Computed values

With r2SCAN+U, harmonic, at constant volume, we obtain for monoclinic Li2NiO3 (C2/m) a harmonic heat capacity at 298 K by r2SCAN+U of 105.0 J/(mol K).
Calculations on PbSnSe2 (R-3m) with PET-OMAD-S (machine-learned potential) yield a lowest optical phonon at the zone centre (negative if imaginary) of 34.82 cm⁻¹, a mean linear thermal expansion coefficient at 300 K of 26.17 10⁻⁶/K, a mean Grüneisen parameter at 300 K of 2.443, a heat capacity at constant pressure at 300 K of 104.00 J/(mol K) and an entropy at 298.15 K of 203.16 J/(mol K).
Calculations on rock-salt KI with GGA-PBEsol yield a mean linear thermal expansion coefficient at 300 K of 39.12 10⁻⁶/K, a mean Grüneisen parameter at 300 K of 1.551, a heat capacity at constant pressure at 300 K of 51.94 J/(mol K) and an entropy at 298.15 K of 105.86 J/(mol K). Experiment gives it a linear thermal expansion coefficient of 40.5 10⁻⁶/K (rocksalt, 293 K), a Grüneisen parameter of 1.63 (298.15 K, thermodynamic), a heat capacity of 52.93 J/(mol K) (298 K) and a standard entropy of 104.35 J/(mol K) (298 K).
With PET-OMAD-S (machine-learned potential), we obtain for trigonal CaMg2Bi2 (P-3m1) (pressurized to 2 GPa) a lowest optical phonon at the zone centre (negative if imaginary) of 62.30 cm⁻¹, a mean linear thermal expansion coefficient at 300 K of 12.20 10⁻⁶/K, a thermal expansion coefficient across the c axis at 300 K of 9.089 10⁻⁶/K, a thermal expansion coefficient along the c axis at 300 K of 18.42 10⁻⁶/K, a mean Grüneisen parameter at 300 K of 1.178 and a heat capacity at constant pressure at 300 K of 120.30 J/(mol K).
Calculations on rhombohedral PbHgF4 (R-3m) (temperature: 300) with self-consistent phonons (a learned potential corrected by r2SCAN, on DFT's structure as the potential relaxed it when warm) yield a vibrational free energy at 300 K by SCPH in a potential corrected to r2SCAN of -27.6 meV per atom, a vibrational entropy at 300 K by SCPH in a potential corrected to r2SCAN of 208.8 J/(mol K) and a temperature from which it is stable by SCPH in a potential corrected to r2SCAN of 0.0 K.
Calculations on C54 TiSi2 (Fddd) with GGA-PBEsol yield a lowest optical phonon at the zone centre (negative if imaginary) of 189.6 cm⁻¹, a mean linear thermal expansion coefficient at 300 K of 8.883 10⁻⁶/K, a mean Grüneisen parameter at 300 K of 1.557, a heat capacity at constant pressure at 300 K of 65.52 J/(mol K) and an entropy at 298.15 K of 61.41 J/(mol K). As measured, TiSi2 (Fddd) has a linear thermal expansion coefficient of 12.5 10⁻⁶/K, a heat capacity of 65.5 J/(mol K) (298.15 K) and a standard entropy of 61.086 J/(mol K) (298 K).
With GGA-PBEsol, we obtain for alpha-KHF2 (I4/mcm) (remark: doubtful) a mean linear thermal expansion coefficient at 300 K of 47.82 10⁻⁶/K, a thermal expansion coefficient across the c axis at 300 K of 41.96 10⁻⁶/K, a thermal expansion coefficient along the c axis at 300 K of 59.55 10⁻⁶/K, a mean Grüneisen parameter at 300 K of 1.899, a heat capacity at constant pressure at 300 K of 75.72 J/(mol K) and an entropy at 298.15 K of 102.56 J/(mol K). Measurements on KHF2 (I4/mcm) find a heat capacity of 76.82 J/(mol K) (tetragonal, 298 K) and a standard entropy of 104 J/(mol K) (298 K).
Calculations on cubic ordered Ba0.25Ca0.75S (Pm-3m) with GGA-PBEsol yield a mean linear thermal expansion coefficient at 300 K of 14.72 10⁻⁶/K, a mean Grüneisen parameter at 300 K of 1.599, a heat capacity at constant pressure at 300 K of 48.00 J/(mol K) and an entropy at 298.15 K of 65.90 J/(mol K).
With self-consistent phonons (a learned potential corrected by r2SCAN, on DFT's structure as the potential relaxed it when warm), we obtain for tetragonal Pb2OF2 (P4_2/nmc) a temperature from which it is stable by SCPH in a potential corrected to r2SCAN of 0.0 K, a static frequency of the softest mode that doubles the cell at 300 K by SCPH in a potential corrected to r2SCAN of 24 cm⁻¹, a static frequency of the lowest optical mode at Γ at 300 K by SCPH in a potential corrected to r2SCAN of 27 cm⁻¹, a lowest static frequency in the superlattice at 300 K by SCPH in a potential corrected to r2SCAN of 24 cm⁻¹, a vibrational entropy at 300 K by SCPH in a potential corrected to r2SCAN of 177.5 J/(mol K) and a vibrational free energy at 300 K by SCPH in a potential corrected to r2SCAN of -26.8 meV per atom.
With r2SCAN, harmonic, we obtain for stannite Cu2HgSnSe4 (I-42m) (element: Cu) a ratio of the lowest phonon gap's upper edge to its lower (1 if there is no gap) by r2SCAN of 1.14, a zero-point energy by r2SCAN of 23.7 meV per atom, a vibrational entropy at 298 K by r2SCAN of 335.2 J/(mol K), a mean frequency of Cu's vibrations by r2SCAN of 114 cm⁻¹, a mean force constant of Cu by r2SCAN of 58 N/m and a root-mean-square displacement of Cu along one axis at 0 K by r2SCAN of 0.0553 Å.
Calculations on monoclinic Li2ZnSiS4 (Pc) with PET-MAD, harmonic (on a structure that the potential relaxed and DFT didn't) yield a ratio of the lowest phonon gap's upper edge to its lower (1 if there is no gap) by a learned potential of 1.07, a zero-point energy by a learned potential of 50.9 meV per atom, a vibrational entropy at 298 K by a learned potential of 194.4 J/(mol K) and a harmonic heat capacity at 298 K by a learned potential of 168.8 J/(mol K).
Calculations on hexagonal K3Sb (P6_3/mmc) with GGA-PBEsol yield a lowest optical phonon at the zone centre (negative if imaginary) of 36.95 cm⁻¹, a mean linear thermal expansion coefficient at 300 K of 30.15 10⁻⁶/K, a thermal expansion coefficient across the c axis at 300 K of 31.12 10⁻⁶/K, a thermal expansion coefficient along the c axis at 300 K of 28.22 10⁻⁶/K, a mean Grüneisen parameter at 300 K of 1.205 and a heat capacity at constant pressure at 300 K of 101.44 J/(mol K).
Calculations on tetragonal RhCuAl2 (P4/mmm) with GGA-PBEsol yield a lowest optical phonon at the zone centre (negative if imaginary) of 134.7 cm⁻¹, a mean linear thermal expansion coefficient at 300 K of 12.43 10⁻⁶/K, a mean Grüneisen parameter at 300 K of 2.134, a heat capacity at constant pressure at 300 K of 93.44 J/(mol K) and an entropy at 298.15 K of 113.20 J/(mol K).
Calculations on orthorhombic CaPtGe (Pnma) (element: Ge) with a learned potential, harmonic, on a structure that the potential relaxed and DFT didn't yield a ratio of the lowest phonon gap's upper edge to its lower (1 if there is no gap) by a learned potential of 1.07, a zero-point energy by a learned potential of 27.5 meV per atom, a vibrational entropy at 298 K by a learned potential of 109.5 J/(mol K), a mean frequency of Ge's vibrations by a learned potential of 161 cm⁻¹ and a root-mean-square displacement of Ge along one axis at 298 K by a learned potential of 0.083 Å.
Calculations on perovskite LiNiH3 with PBEsol, harmonic yield a ratio of the lowest phonon gap's upper edge to its lower (1 if there is no gap) by PBEsol of 2.48, a zero-point energy by PBEsol of 125.7 meV per atom, a vibrational entropy at 298 K by PBEsol of 63.0 J/(mol K) and a harmonic heat capacity at 298 K by PBEsol of 73.0 J/(mol K).
With r2SCAN, harmonic, we obtain for Rh2As (Fm-3m) a ratio of the lowest phonon gap's upper edge to its lower (1 if there is no gap) by r2SCAN of 1.08, a zero-point energy by r2SCAN of 34.0 meV per atom and a vibrational entropy at 298 K by r2SCAN of 91.8 J/(mol K).